DFT results

* orthorhombic Ag2O4S (Fddd, #70): r2SCAN r2SCAN E_g w/o SOC 1.69 eV; vs experimental value: optical gap 3.86 eV (at room temperature, by diffuse reflectance, on a polycrystalline sample)
* hexagonal As3Cd5ClO12 (P6_3/m, #176): r2SCAN r2SCAN E_g w/o SOC 1.99 eV